Simulation summary

Calculations on YSc3Fe (space group Pm-3m) with DFT (r2SCAN) yield a 4d orbital population per Y atom (occupied states) of 2.2, an yttrium 4d band centre (filled states only, Fermi level at zero) of -1.20 eV, a 3d orbital population per Sc atom (occupied states) of 1.8, a scandium 3d band centre (filled states only, Fermi level at zero) of -1.44 eV, a 3d orbital population per Fe atom (occupied states) of 7.1 and an iron 3d band centre (filled states only, Fermi level at zero) of -1.79 eV.
Calculations on κ-gallium(III) oxide with r2SCAN shifted to the HSE06 gap yield a refractive index at 589 nm for light polarized along a of 1.93, an index of refraction along b at a wavelength of 589 nm of 1.91 and a refractive index nc at 589 nm of 1.91. When Ga2O3 (Pna21) is measured, the refractive index is 1.94 (film, 185 nm, at 633 nm, spectroscopic ellipsometry).
Calculations on triclinic F2 Fe1 O8 P2 V1 (space group No. 2) with DFT-PBEsol yield a theoretical energy gap of 0.56 eV.
Calculations on hexagonal As5 La3 Ti1 (space group No. 193) with r2SCAN+SOC (remark: The undoped crystal's own electrons and holes change the coefficient by 10 μV/K or more up to 10²¹ per cm³ at 300 K, up to 10²¹ at 600 K and up to 10²¹ at 900 K, and the second set's often at heavier doping and lower temperature too. Those values hang on the overlap, and on giving electrons and holes the same relaxation time. r2SCAN can close a real gap. HSE06 gives these bands no gap) yield a relaxation-time-normalized electrical conductivity of the undoped crystal parallel to the a axis at 300 K of 54 ×10¹⁸ per Ω m s, a relaxation-time-normalized electrical conductivity of the undoped crystal parallel to the a axis at 600 K of 54 ×10¹⁸ per Ω m s, a relaxation-time-normalized electrical conductivity of the undoped crystal parallel to the a axis at 900 K of 55 ×10¹⁸ per Ω m s, a σcc/τ at zero doping and T = 300 K of 500 ×10¹⁸ per Ω m s, a σcc/τ at zero doping and T = 600 K of 500 ×10¹⁸ per Ω m s and a σcc/τ at zero doping and T = 900 K of 500 ×10¹⁸ per Ω m s.
Calculations on Fr2LiAmBr6 (space group Fm-3m) with r2SCAN+rVV10 yield a theoretical energy gap of 0.42 eV.
With r2SCAN+SOC, we obtain for orthorhombic Al1 Cu1 La2 S5 (space group No. 36) a spin splitting of the valence band of 9 meV, a valence-band spin-splitting strength αv of 0.11 eV Å and a magnitude of the conduction-band spin splitting of 0.00 meV.
With r2SCAN with HSE06 band edges, we obtain for an aluminum atom occupying a zinc lattice site in LN-type zinc metatitanate (remark: further charges may be stable) a number of unpaired electrons in the +1 charge state of 0.00 and a number of unpaired electrons in the 0 charge state of 1.
Calculations on 1T-GeS2 (space group P-3m1) with r2SCAN+rVV10 yield a net magnetization of 0.00 Bohr magnetons per atom.